First-principles data

CrV2Te3Se (Cm) was studied in r2SCAN, where its energy above hull (E$_{hull}$) equals 38 meV/atom, its cohesive energy per atom equals 3.81 eV per atom, its DOS at E$_{F}$ equals 0.24 per eV per atom, its γ$_{bare}$ equals 3.99 mJ/(mol K²), its theoretical density equals 6.22 g/cc and its spin-orbit-corrected formation energy per atom equals -0.636 eV per atom. Within r2SCAN, monoclinic Pd$_{3}$NiZrHf$_{2}$As$_{4}$ (Pm, No. 6) is found to have an energy above hull (E$_{hull}$) of 15 meV/atom, a cohesive energy per atom of 5.11 eV per atom, a DOS at E$_{F}$ of 0.12 per eV per atom, a γ$_{bare}$ of 3.1 mJ/(mol K²), a theoretical density of 9.70 g/cc and a spin-orbit-corrected formation energy per atom of -0.851 eV per atom. Within PBEsol+DMFT, TiSe2 (P42/mnm) is found to have a coefficient of the T-linear term in the electronic heat capacity of 0.561 mJ/(mol K²). orthorhombic SnSc$_{4}$SbN (Cmcm, No. 63) was studied in r2SCAN, where its energy above hull (E$_{hull}$) equals 33 meV/atom, its cohesive energy per atom equals 5.04 eV per atom, its DOS at E$_{F}$ equals 0.46 per eV per atom, its γ$_{bare}$ equals 7.63 mJ/(mol K²), its theoretical density equals 5.08 g/cc and its spin-orbit-corrected formation energy per atom equals -1.222 eV per atom. Within PBEsol+DMFT, tetragonal Al$_{3}$Co$_{3}$MoTi (P$\bar{4}$m2, No. 115) is found to have a coefficient of the T-linear term in the electronic heat capacity of 17.520 mJ/(mol K²). Within r2SCAN+rVV10, quasi-harmonic to first order, at constant pressure, with the electrons' part, if any, hexagonal Sn$_{3}$In$_{3}$Zr$_{10}$ (P$\bar{6}$2m, No. 189) is found to have a r2SCAN-calculated heat capacity Cp at 300 K of 392 J/(mol K). Experiment gives SiO2 (P3121) a heat capacity of 44.4 J/(mol K) (298.15 K, evaluated compilation). Within r2SCAN, harmonic, at constant volume, tetragonal SiO$_{2}$ (I$\bar{4}$2d, No. 122) (element: O) is found to have a constant-volume heat capacity at 298 K (r2SCAN, harmonic approximation) of 44.1 J/(mol K). Within r2SCAN, HoRu2Si2 (I4/mmm) is found to have an energy above hull (E$_{hull}$) of 0.0 meV/atom, a DOS at E$_{F}$ of 0.42 per eV per atom, a γ$_{bare}$ of 4.90 mJ/(mol K²) and a theoretical density of 8.58 g/cc. Measurements on TiF4 (Pnma) find a heat capacity of 114 J/(mol K). TiF4 (Pnma) was studied in r2SCAN+rVV10, where its heat capacity at 50 K and constant volume equals 23.0 J/(mol K), its heat capacity at 100 K and constant volume equals 52.0 J/(mol K), its heat capacity at 200 K and constant volume equals 84.0 J/(mol K), its heat capacity at 298 K and constant volume equals 100.0 J/(mol K), its heat capacity at 600 K and constant volume equals 116.5 J/(mol K) and its heat capacity at 1000 K and constant volume equals 121.5 J/(mol K). hexagonal AlNiMg$_{2}$ (P6$_{3}$/mmc, No. 194) (-0.75% uniaxial strain along [1-100]) was studied in PBEsol+DMFT, where its coefficient of the T-linear term in the electronic heat capacity equals 3.352 mJ/(mol K²). triclinic In$_{6}$Au$_{12}$Ag (P$\bar{1}$, No. 2) was studied in r2SCAN, where its energy above hull (E$_{hull}$) equals 45 meV/atom, its cohesive energy per atom equals 3.21 eV per atom, its DOS at E$_{F}$ equals 0.33 per eV per atom, its γ$_{bare}$ equals 14.6 mJ/(mol K²), its theoretical density equals 13.82 g/cc and its spin-orbit-corrected formation energy per atom equals -0.144 eV per atom. Sc12Ni5Bi (Immm) was studied in r2SCAN, where its energy above hull (E$_{hull}$) equals 0.0 meV/atom, its cohesive energy per atom equals 4.51 eV per atom, its DOS at E$_{F}$ equals 0.79 per eV per atom, its γ$_{bare}$ equals 33.5 mJ/(mol K²), its theoretical density equals 4.82 g/cc and its spin-orbit-corrected formation energy per atom equals -0.395 eV per atom. rhombohedral ordered BaSe$_{0.5}$Te$_{0.5}$ (R$\bar{3}$m, No. 166) was studied in PBEsol, where its lowest zone-center optical phonon frequency (negative if imaginary) equals 72.65 1/cm, its direction-averaged CLTE at 300 K equals 14.23 ppm/°C, its heat-capacity-weighted average of the mode Grüneisen parameters at 300 K equals 1.437, its C$_{p}$(300 K) equals 50.00 J/(mol K) and its S_298.15 equals 95.92 J/(mol K). Within r2SCAN, monoclinic PbAg$_{2}$O$_{2}$ (C2/c, No. 15) is found to have a S$_{vib}$(50 K) of 35.0 J/(mol K), a S$_{vib}$(100 K) of 77.0 J/(mol K), a S$_{vib}$(200 K) of 136.0 J/(mol K), a S$_{vib}$(298 K) of 177.5 J/(mol K), a S$_{vib}$(600 K) of 259.0 J/(mol K) and a S$_{vib}$(1000 K) of 321.0 J/(mol K). Within r2SCAN, V6NS2 (C2/m) is found to have an energy above hull (E$_{hull}$) of 147 meV/atom, a cohesive energy per atom of 5.11 eV per atom, a DOS at E$_{F}$ of 0.71 per eV per atom, a γ$_{bare}$ of 15.12 mJ/(mol K²) and a theoretical density of 5.98 g/cc. Within r2SCAN, tetragonal Zn$_{7}$AuBa$_{2}$ (P$\bar{4}$m2, No. 115) is found to have an energy above hull (E$_{hull}$) of 81 meV/atom, a cohesive energy per atom of 2.05 eV per atom, a DOS at E$_{F}$ of 0.61 per eV per atom, a γ$_{bare}$ of 14.4 mJ/(mol K²), a theoretical density of 6.98 g/cc and a spin-orbit-corrected formation energy per atom of -0.272 eV per atom.